hybrid DFT (HSE06) predicts that KRhF$_{6}$ [#166] has a calculated minimum vertical gap between the valence and conduction bands of 2.09 eV. r²SCAN with HSE06 band edges gives a N$_{O}$ center in ordered Hf$_{0.5}$Zr$_{0.5}$O$_{2}$ [#65] (Wyckoff position 4g (0.3, 0, 0)) a ZPL energy for electron capture by the 0 charge state of 3.51 eV, an average phonon energy ⟨ħω⟩ for electron trapping at a defect of charge 0 of 55 meV and a luminescence peak if a centre of charge 0 captures an electron radiatively of 2.38 eV. DFT (PBEsol) predicts that Sc$_{4}$IrCoPd$_{2}$ [#166] has a ΔE$_{f}$ of -0.78 eV per atom. DFT (r2SCAN) predicts that Sn$_{7}$Ir$_{3}$O$_{20}$ [#65] has a G-modulus of 94 GPa and an elastic modulus of 247 GPa. DFT (r2SCAN) gives bismuth dioxide [#136] a Bader volume averaged over Bi sites of 15.7 Å^3 and a Bader volume averaged over O sites of 15.2 Å^3. r²SCAN+rVV10 with HSE06 band edges gives P-3m1 BaMg2P2(0001) on I222 Ag2BaSnSe4(100) a valence band offset of BaMg$_{2}$P$_{2}$ with respect to Ag$_{2}$BaSnSe$_{4}$ of -0.255 eV and a conduction band offset of BaMg$_{2}$P$_{2}$ with respect to Ag$_{2}$BaSnSe$_{4}$ of 0.629 eV. DFT (r2SCAN) gives ZrNbGe$_{2}$Sb$_{2}$ [#99] a CIELAB lightness L* of 77, a CIE a* of -1, a colour coordinate b* of -3 and a C* (CIELAB color) of 3. hybrid DFT (HSE06) gives magnesium orthogermanate [#62] a calculated band gap of 5.47 eV. As measured, Mg2GeO4 (spinel, Fd-3m) has an optical gap of 5.1 eV (film, spectroscopic ellipsometry). DFT (r2SCAN) predicts that La$_{3}$AgSn [#12] has a number of electrons in occupied 5d states per La atom of 2.2, an occupied La 5d band center relative to the Fermi level of -1.41 eV, a number of electrons in occupied 4f states per La atom of 0.1, an occupied La 4f band center relative to the Fermi level of -1.09 eV, a number of electrons in occupied 4d states per Ag atom of 9.7 and an occupied Ag 4d band center relative to the Fermi level of -5.09 eV. r²SCAN+rVV10 with HSE06 band edges predicts that WS$_{2}$ (0001) [P6$_{3}$/mmc] with a SrMoO$_{4}$ (101) [I4$_{1}$/a] overlayer has a valence band offset of SrMoO$_{4}$ with respect to WS$_{2}$ of -1.37 eV and a conduction band offset of SrMoO$_{4}$ with respect to WS$_{2}$ of 2.31 eV. DFT (r2SCAN) gives PtAu$_{2}$Zn$_{7}$ [#156] an ε$_{1}$ at 633 nm of -21 and an imaginary part of the dielectric function at 633 nm of 8.0. r²SCAN+rVV10 predicts that BaEuI4 [C2/c] has a magnetic moment on the europium atom of 6.93 Bohr magnetons. DFT (r2SCAN) gives Ba$_{3}$BiSb$_{2}$O$_{9}$ [#164] a reflectivity at 450 nm of 29 %, a reflectivity at 550 nm of 14 %, a reflectivity at 633 nm of 12 % and a reflectivity at 650 nm of 13 %. DFT (r2SCAN) predicts that ZrBe [Cmcm] has a volume dependence of the magnetic moment, ∂ln m/∂ln V of 0.25 and an inverse volume compressibility of 108 GPa. r²SCAN with HSE06 band edges gives a V$_{Ga}$ center in Y$_{4}$Ga$_{2}$O$_{9}$ [#14] (Wyckoff 4e, x = 0.09, y = 0.67, z = 0.39) (remark: further charges may be stable) an unpaired electron count at charge +3 of 0.00, an unpaired electron count at charge +2 of 1, an unpaired electron count at charge +1 of 0.00, an unpaired electron count at charge 0 of 1, an unpaired electron count at charge -1 of 0.00 and an unpaired electron count at charge -2 of 1. DFT (r2SCAN) gives the (110) ZnBeAlPN$_{4}$ surface [#82] a specific surface energy of 2.61 J/m2. DFT (r2SCAN) predicts that NiCo [#10] has a V/N of 10.6 Å^3/atom. r²SCAN+rVV10 shifted to the HSE06 gap gives C8H6EuNO8 [P-1] a refractive index n (λ → ∞) of 1.72, an electronic part of the relative permittivity (ε$_{el}$) of 2.94, a RI at 589 nm of 1.77, a birefringence in the long-wavelength limit of 0.343, a birefringence (λ = 589 nm) of 0.393 and a ν$_{d}$ of 11. DFT (r2SCAN) gives the (010) surface of K3Ta2AsS11 [Cc] (ending in S over 2 K, from the bulk band edges) a surface ionization energy of 5.05 eV. r²SCAN+rVV10 with HSE06 band edges gives Fd-3m ZnRh2O4(100) on I-42m Cu2CdGeTe4(001) a valence band offset of ZnRh$_{2}$O$_{4}$ with respect to Cu$_{2}$CdGeTe$_{4}$ of -0.881 eV and a conduction band offset of ZnRh$_{2}$O$_{4}$ with respect to Cu$_{2}$CdGeTe$_{4}$ of 1.53 eV. hybrid DFT (HSE06) gives cubic ZIS a calculated minimum vertical gap between the valence and conduction bands of 2.48 eV and a calculated energy gap including spin-orbit interaction of 2.36 eV. In the lab, it shows a band gap of 2.4 eV (spinel, 80 K, photoluminescence and resonant Raman). In the lab, ZnIn2S4 (hexagonal, P63mc) shows a band gap of 2.4 eV (powder, UV-vis diffuse reflectance). DFT (r2SCAN) predicts that LaOBr [P4/nmm] has an electron–LO-phonon coupling constant α$_{e}$ of 2.95, an electron-polaron binding energy E$_{b}$ of 121 meV, a polaron mass for electrons of 1.6 m_e, an α$_{h}$ of 3.44 and a binding energy E$_{pol}$ of a hole polaron of 143 meV. DFT (r2SCAN) predicts that ScMn$_{6}$Sn$_{6}$ [#191] (remark: the magnetic order is undecided) has a net magnetic moment μ of 0.00 μ_B/atom. DFT (r2SCAN) predicts that Sr$_{2}$Au$_{3}$Ga$_{4}$Al [#115] has a ΔE$_{f}$ of -0.61 eV per atom.